Simulation summary

O7Ru2Y2 in Fd-3m, No. 227, pH: 7
functional: a Pourbaix diagram (r²SCAN, with tabulated energies of ions and oxides)
thermodynamic driving force for aqueous decomposition at pH 7 and a potential of 0 V: 0.45 eV atom⁻¹
dissolved plus gaseous atom fraction on an O- and H-free basis (pH = 7, E = 0 V): 50 %
Pilling–Bedworth ratio for the O-containing solids formed at pH 7 and 0 V: 0.0